First-principles data

[HSE06 hybrid DFT] BaBiO2I (space group I4mm): computed minimum direct band gap = 3.23 eV
[r2SCAN meta-GGA] TiMnGe (space group P-62m): largest local moment = 3.38 μB, magnetization = 0.66 T, magnitude of the spin polarization at the Fermi level = 21 %, energy gain of the FM state over the most stable alternative spin configuration = 119 meV per magnetic atom
[r2SCAN meta-GGA] MoNBr (space group C2/m): volume per atom = 17.5 Å3/atom
[PET-OMat-S (machine-learned potential)] c-boron nitride, uniaxial strain ε = -1.2% along [110]: volume per atom = 5.9 Å3/atom [lab value: unstrained BN (F-43m): volume = 5.91 Å³/atom (diffraction)]
[DFT (PBE)] HfNiGe (space group F-43m), -3.6% biaxial strain in the (001) plane, other dimensions held (remark: doubtful): conduction-band effective mass = 0.65 m_e
[DFT (PBEsol)] face-centered cubic aluminum, uniaxial strain ε = +1% along [001]: resistivity ρ at 300 K = 2.4 μΩ·cm [lab value: unstrained Al (Fm-3m): resistivity = 2.65 μΩ cm (polycrystal, 293 K, handbook value)]
[HSE06 hybrid DFT] Ba2LuCuO4 (space group P4/mmm): computed band gap = 3.19 eV
[HSE06 hybrid DFT] mercury(II) bromide iodide (space group No. 36): computed minimum direct band gap = 2.94 eV [lab value: HgIBr (alloy, Cmc21): band gap = 2.7 eV (approximate absorption edge from UV-vis diffuse reflectance)]
[r2SCAN meta-GGA] thallium calcium oxide (Tl2Ca2O5) (space group No. 63): net spin moment = 0.00 μB per atom
[r2SCAN+rVV10] Ba(SeH)2 (space group No. 2): E_f = -0.97 eV atom⁻¹
[r2SCAN+U] potassium nickel manganese chloride (K2NiMnCl6) (space group No. 83): largest local moment = 4.44 μB, magnetization = 0.00 T, energy gain of the FM state over the most stable alternative spin configuration = -75 meV per magnetic atom
[a test of r2SCAN+U's magnetic order (no splitting calculated)] nickel oxide (Ni5O8) (space group No. 15): mean AM spin splitting at the HSE06 level = 0.000 eV
[DFT (PBEsol)] mercury zinc sulfide (HgZnS2) (space group No. 156): incompressibility = 66 GPa
[r2SCAN+D4] SiTeS (space group P21/c): density = 3.52 g/cm3, E_hull (compound itself excluded from the hull) = 25 meV per atom
[r2SCAN meta-GGA] intermetallic WMoRe2 (space group No. 225): volume per atom = 15.3 Å3/atom
[AM05] LaAl2Ge2 (space group P-3m1), -1% uniaxial strain along [0001]: electronic density of states near the Fermi level (within about 0.2 eV) = 0.355 states/eV per atom, energy relative to the unstrained structure = 0.480 meV per atom, σ (uniaxial, tension positive) = -0.868 GPa